{"formula": "hexagonal BaTiS3", "sg": "P63/mmc", "xc": "DFT (r2SCAN)", "bulk modulus [GPa]": 49, "measured": "bulk modulus = 55.4 GPa (powder, synchrotron XRD in a diamond anvil cell)"}